CaCdBe(SeO4)F4 in I-4m2, tetragonal by a hybrid's calculation of manganese's light (HSE06 ΔSCF on r2SCAN+U's structure, scaled to measurement) → Mn²⁺ emission energy 2.59 eV
Ca3HfSi2O9 in P21/c, monoclinic by a hybrid's calculation of manganese's light (HSE06 ΔSCF on r2SCAN+U's structure, scaled to measurement) → Mn²⁺ emission energy 2.11 eV
Ag2MgP2S6 in C2/c, monoclinic by a hybrid's calculation of manganese's light (HSE06 ΔSCF on r2SCAN+U's structure, scaled to measurement) → Mn²⁺ emission energy 1.37 eV
orthorhombic calcium titanium trioxide in Pnma, orthorhombic, ion: Mn2+, site: Ca by a hybrid's calculation of manganese's light (HSE06 ΔSCF on r2SCAN+U's structure, scaled to measurement) → Mn²⁺ emission energy 2.018 eV